First-principles data

At the DD-r2SCANH level, NbSeSH (P3m1) (3 + 3 superlattice) shows a calculated band-gap energy of 2.2 eV.
At the SCAN level, Ba₄AgAuO₆ (#63) (at a pressure of 20 GPa) shows a calculated band-gap energy of 1.9 eV.
At the HSE06 level, LaNiCu₂ (#160) shows a calculated band-gap energy of 0.0 eV.
At the HSE06 level, Co₂N (dicobalt nitride) (#58) (strained +5.4% in shear between [001] and [100]) shows a calculated band-gap energy of 0.0 eV.
According to MS1, LaLuAg₂O₂ (#74) has a calculated band-gap energy of 0.0 eV.
According to r2SCAN, VPd₄Cu (#47) has a calculated band-gap energy of 0.0 eV.
At the r2SCAN level, the Ca₂PtPd(110) surface (#225) (4.9 Å thick) shows a calculated band-gap energy of 0.0 eV.
According to r2SCAN+rVV10, Bi₆CdTe₄ (#164) has a calculated band-gap energy of 0.0 eV.
At the r2SCAN level, MgMoPd₆ (#123) shows a calculated band-gap energy of 0.0 eV.
At the r2SCAN+rVV10 level, KTlTeCl6 (P-31c) shows a calculated band-gap energy of 2.5 eV.
According to HSE06, Na₃Ca₂TeO₆ (#12) has a calculated band-gap energy of 0.2 eV.
According to r2SCAN, Ti₅TaRh₂ (#139) has a calculated band-gap energy of 0.0 eV.
According to HSE06, the In₂Al₃P₄Sb(112̄0) surface (#160) (8.2 Å thick) has a calculated band-gap energy of 1.6 eV.
According to HSE06, ZrTiAs (#139) (at a pressure of 15 GPa) has a calculated band-gap energy of 0.0 eV.
According to HSE06, HgSn₃TeSe₃ (#38) has a calculated band-gap energy of 0.0 eV.
According to vdW-DF3-opt1, the (11-20) surface of Pt2AuZn7 (P3m1) (6.4 Å film) has a calculated band-gap energy of 0.0 eV.
At the HSE06 level, TiBr4 (P21/c) shows a calculated band-gap energy of 3.8 eV.
According to DD-r2SCANH with spin-orbit coupling, Ba2As7Br (P21/m) has a calculated band-gap energy of 1.7 eV.
At the r2SCAN+rVV10 level, CsPa₂Cl₈ (#2) shows a calculated band-gap energy of 0.3 eV.
According to HSE06+D3, ZnAs₂F₁₂ (#2) has a calculated band-gap energy of 6.8 eV.
According to LAK, TaAlSi (#31) ((2,2) superlattice) has a calculated band-gap energy of 0.0 eV.
At the r2SCAN+rVV10 level, C₁₈H₁₀F₈ (#2) shows a calculated band-gap energy of 2.1 eV.
According to MS-B86bl, LuSc3N4 (P-6m2) has a calculated band-gap energy of 0.7 eV.
At the HSE06 level, stannite-type Cu₂HgSiTe₄ shows a calculated band-gap energy of 0.8 eV.
According to HSE06, YMgCl4 (P-3m1) has a calculated band-gap energy of 1.1 eV.
According to mTASK, 10H-SiC (P3m1) has a calculated band-gap energy of 2.8 eV. Measurements on SiC (4H, P63mc) find a band gap of 3.2 eV (298 K).
At the HSE06 level, RbCaBr2Cl (P4/mbm) shows a calculated band-gap energy of 5.9 eV.
At the r2SCAN level, Sc₃RhS₆ (#148) shows a calculated band-gap energy of 0.9 eV.
At the HSE06 level, Cu₃As (tricopper arsenide) (#221) shows a calculated band-gap energy of 1.7 eV.
At the HSE06 level, delafossite CuRhO2 (R-3m) shows a calculated band-gap energy of 2.3 eV. In the lab, it shows an optical gap of 1.9 eV (roughly, at an unstated temperature, by diffuse reflectance, on a powder).
According to DD-r2SCANH, MgO (Pm-3m) has a calculated band-gap energy of 5.8 eV. In experiments on MgO (rocksalt, Fm-3m), the band gap is 7.77 eV (300 K).
At the DD-r2SCANH with spin-orbit coupling level, ilmenite-type ZnTiO3 (R-3) shows a calculated band-gap energy of 5.2 eV. In experiments on it, the band gap is 3.1 eV.